With r2SCAN+rVV10 shifted to the HSE06 gap, we obtain for C9H14ClNO4S2 (P-1) a refractive index at 589 nm (at 57° from c) of 1.62, a refractive index at 589 nm (at 33° from b) of 1.80 and a refractive index at 589 nm (at 38° from c) of 1.86. With DFT (r2SCAN), we obtain for Fr2NaRhF6 (Fm-3m) a field gradient Vzz (Fr) of 0.00 ×10²¹ V/m², a field gradient Vzz (Na) of 0.00 ×10²¹ V/m², a field gradient Vzz (Rh) of 0.00 ×10²¹ V/m², a field gradient Vzz (F) of 15.3 ×10²¹ V/m² and a field gradient's asymmetry (F) of 0.00. With DFT (r2SCAN), we obtain for Y2Sc3Rh2 (C2/m) a nearest neighbours (Sc–Rh) of 2.67 Å and a nearest neighbours (Y–Rh) of 2.89 Å. As measured, LiNb0.75Ta0.25O3 (alloy, R3c) has a band gap of 4.1 eV (diffuse reflectance). With hybrid DFT (HSE06), we obtain for Li4TaNb3O12 (R3) a calculated band gap of 5.04 eV. Calculations on Au2Zn8Ga (C2/m) with DFT (r2SCAN) yield a states at the Fermi level per eV per atom of its element (Au 5d) of 0.062, a states at the Fermi level per eV per atom of its element (Zn 3d) of 0.007, a states at the Fermi level per eV per atom of its element (Ga 4s) of 0.062 and a states at the Fermi level per eV per atom of its element (Ga 4p) of 0.39. With DFT (r2SCAN), we obtain for SmPtAl (Pnma) an absorption of a small sphere in water (400 to 700 nm) of 20 μm²/μm³ and an absorption of a small sphere in water (700 to 1350 nm) of 4.8 μm²/μm³. With DFT (r2SCAN), we obtain for V_As (q = 0) (site 5 of 7) in In3Al4As7 (Cm) (42-atom supercell, elemental reference states) (remark: doubtful) a formation energy of 2.85 eV. With DFT (r2SCAN), we obtain for PdCu4Sb (F-43m) a states at the Fermi level per eV per atom of its element (Pd 4d) of 0.36, a states at the Fermi level per eV per atom of its element (Cu 3d) of 0.12, a states at the Fermi level per eV per atom of its element (Sb 5s) of 0.084 and a states at the Fermi level per eV per atom of its element (Sb 5p) of 0.57. With DFT-PBEsol, we obtain for TaFePtPd (I-4m2) a volume of 14.3 Å³ per atom. With r2SCAN+rVV10, we obtain for IrSe2F (R3m) (at a temperature of 300 K) a median speed (heat carriers along the worst direction) of 0.88 km/s and a median lifetime (heat carriers along the worst direction) of 31 ps. Calculations on Pd4AuAl (Cmmm) with DFT (r2SCAN) yield a formation energy of -0.42 eV per atom. With DFT (r2SCAN), we obtain for La2LuTh4N7 (P1) a volume of 17.0 Å³ per atom. Calculations on Ge2BiInTe5 (Cm) with DFT (r2SCAN) yield an electron effective mass of 0.20 electron masses. Calculations on GdAg24Al7F48 (P-1) with DFT (r2SCAN) yield a volume of 13.3 Å³ per atom. Calculations on Zr_Ca in CaZr2TeO8 (Cmmm) with r2SCAN with HSE06 band edges (remark: further charges may be stable) yield a transition level above valence band (+2/0) of 2.44 eV and a transition level below conduction band (+2/0) of 1.50 eV. With Boltzmann equation in r2SCAN, we obtain for ZnAlSbTe (R3m) a share of the lattice thermal conductivity that is tunnelling between modes in r2SCAN at 300 K of 0.26 %, a ratio of the best direction's lattice thermal conductivity to the worst's at 300 K by the Boltzmann equation in r2SCAN of 1.11, a lattice thermal conductivity in its worst direction at 300 K by the Boltzmann equation in r2SCAN of 14.43 W/(m K), a mean width of the phonons, as a share of their frequency, in r2SCAN at 300 K of 0.7 % and a mean lattice thermal conductivity at 300 K by the Boltzmann equation in r2SCAN of 15.51 W/(m K). Calculations on Rb2Ag2SrBr6 (C2/m) with hybrid DFT (HSE06) yield a calculated least direct gap of 3.93 eV and a calculated band gap with spin-orbit coupling of 3.77 eV. Calculations on ordered Mg0.5Cd0.5Te (I-42d) with r2SCAN and r2SCAN+rVV10 yield a highest polar longitudinal frequency of 273 cm-1. With r2SCAN+rVV10, we obtain for Pm-3m ScAl3(111) on Fm-3m RbH(100) a shortest distance across of 1.75 Å and an interface dipole of 3.38 eV. With r2SCAN+rVV10, we obtain for Na4HgBr4 (I4/m) an energy above hull of 109 meV/atom, a cohesive energy of 2.74 eV/atom, a density of 3.76 g/cm³ and a formation energy with spin-orbit coupling of -1.478 eV/atom. With r2SCAN+rVV10 with HSE06 band edges, we obtain for Fddd BaAu2P4(111) on I-42d AgInS2(103) a valence offset (film less substrate) of 0.61 eV and a conduction offset (film less substrate) of -0.08 eV. Calculations on Rh4Ir2Pd (R-3m) with DFT (r2SCAN) yield a states at the Fermi level per eV per atom of its element (Rh 4d) of 1.25, a states at the Fermi level per eV per atom of its element (Ir 5d) of 1.09 and a states at the Fermi level per eV per atom of its element (Pd 4d) of 1.07. Calculations on amorphous Hf-La-O-N (cation ratio Hf:La = 56:44, N/(N+O) = 0.24) with r2SCAN+rVV10 (remark: a learned potential made the glass; this method failed its lab check; its conductivities tend to be low) yield a Allen-Feldman thermal conductivity at 300 K of 0.749 W/(m K) and a thermal diffusivity at 300 K of 0.336 mm²/s. Measurements on BaFeF4 (Cmc21) find a volume of 15.33 Å³/atom (diffraction). Calculations on BaFeF4 (Cmc21) with r2SCAN+U yield a volume of 15.2 Å³ per atom. With DFT (r2SCAN), we obtain for zirconium digermanide (Cmmm) a mean energy of a set of vacancies of 0.74 eV. Calculations on YAu9Zn3 (C2/m) with DFT (r2SCAN) yield a formation energy of -0.34 eV per atom. Calculations on conduction-band electrons in sodium yttrium oxide (C2/c) with r2SCAN + SOC yield a Seebeck coefficient at 900 K (doping 1e+18 per cm³) of -728 μV/K, a Seebeck coefficient at 900 K (doping 1e+19 per cm³) of -529 μV/K, a Seebeck coefficient at 900 K (doping 1e+20 per cm³) of -333 μV/K and a Seebeck coefficient at 900 K (doping 1e+21 per cm³) of -150 μV/K. Calculations on ordered Sr2Ir2GaSi0.5Ge0.5 (I4mm) with DFT (r2SCAN) yield a lattice constant a of 6.048 Å, a lattice constant c of 15.31 Å, a density of 8.064 g/cm³, a mean distance to the nearest neighbour of 2.694 Å, a shortest distance from Si to its first shell of neighbours of 2.391 Å and a longest distance from Si to its first shell of neighbours of 2.391 Å. Calculations on Li2TmScSe4 (P2/m) with DFT (r2SCAN) yield a formation energy of -1.89 eV per atom. Calculations on Ba4Sr6PdPt (Pmmm) (superlattice with 1/1 periodicity) with DFT (r2SCAN) yield a volume of 51.0 Å³ per atom. Calculations on olivine-type NaSmGeO4 (at a temperature of 600 K) with DFT (r2SCAN) yield a lattice thermal conductivity of 1.9 W/(m K), an isotopically pure lattice thermal conductivity of 1.9 W/(m K), a lattice thermal conductivity in 100 nm grains of 1.6 W/(m K), a lattice thermal diffusivity of 0.72 mm²/s, an isochoric heat capacity of 2.66 MJ/(m³ K) and a heat capacity weighted anharmonic linewidth percent of frequency of 5.4. With r2SCAN+rVV10, we obtain for GdIBr (R3m) a formation energy of -1.74 eV per atom.